r2SCAN meta-GGA run on RuIr4Ga5 (P4/mmm) finished: free-carrier plasma frequency = 4.83 eV, √⟨v_F²⟩ = 8.51 ×10⁵ m/s, resistivity–mean free path product (ρλ) = 19.5 ×10⁻¹⁶ Ω m², minimum unscreened plasma frequency = 4.45 eV, maximum plasma energy ħω_p = 5.00 eV, ρλ product along the best axis = 17.9 ×10⁻¹⁶ Ω m²
r²SCAN+rVV10 run on K2NaNpBr6 (P21/c) finished: E(VB) − E(VB−1) in the spin channel of the valence-band maximum = 0.00 eV, energy distance to the opposite-spin VBM = 2.21 eV
r2SCAN meta-GGA run on SrPtN (P42/mmc) finished: mean atoms-in-molecules (AIM) charge on Sr = 1.48 e, mean atoms-in-molecules (AIM) charge on Pt = -0.19 e, mean atoms-in-molecules (AIM) charge on N = -1.29 e
HSE06 hybrid DFT run on C15 ZrFe2 finished: volume = 15.8 A^3/atom; vs experimental value: volume 14.83 Å³/atom (diffraction)
r2SCAN meta-GGA run on Zr3PdC (Cmcm) (remark: metallic, and in good metals electrons carry most of the heat) finished: bulk-to-shear modulus ratio = 2.17, speed of longitudinal sound waves = 5.72 km/s, shear wave velocity = 3.06 km/s, average sound velocity = 3.42 km/s, characteristic Debye temperature Θ = 390 K, minimum lattice thermal conductivity κ_min = 0.97 W m⁻¹ K⁻¹
HSE06 hybrid DFT run on Rh3NiAl4 (P4/mmm), Co substituting for Rh (14-fold site), 1 in 12 finished: substitutional energy = 1.98 eV
r²SCAN+SOC run on (10-10) Mg3Y3CuZn2 surface (P-62m), d_slab = 6.4 Å finished: density of states within about 0.2 eV of the Fermi energy = 1.031 states/eV per atom
r2SCAN meta-GGA run on Mg2Zn2Al3 (C2/m) finished: absorption cross section per unit volume of a small sphere in water from 400 to 700 nm = 6.0 μm²/μm³, absorption cross section per unit volume of a small sphere in water from 700 to 1350 nm = 2.2 μm²/μm³
DFT (PBEsol) run on rhombohedral In2O3, -4.5% uniaxial deformation along [1-100], cell otherwise fixed finished: electron band mass = 0.17 m₀; vs experimental value: unstrained In2O3 (Ia-3): electron mass 0.3 m_e (density-of-states)
r2SCAN meta-GGA run on RhPdAuSn (F-43m) finished: Rh 4d partial density of states at the Fermi level per eV per Rh atom = 0.96, Pd 4d partial density of states at the Fermi level per eV per Pd atom = 0.33, Au 5d partial density of states at the Fermi level per eV per Au atom = 0.10, Sn 5s partial density of states at the Fermi level per eV per Sn atom = 0.049, Sn 5p partial density of states at the Fermi level per eV per Sn atom = 0.45
r2SCAN meta-GGA run on Ta4CoAs (I422) finished: Ta 5d partial density of states at the Fermi level per eV per Ta atom = 0.30, Co 3d partial density of states at the Fermi level per eV per Co atom = 0.43, As 4s partial density of states at the Fermi level per eV per As atom = 0.003, As 4p partial density of states at the Fermi level per eV per As atom = 0.020
rVV10 run on ScGeSe3 (Cmc21), ε_biax = +0.5% in the (010) plane finished: min. optical phonon freq. at Γ (imag. as negative) = 29.47 cm^-1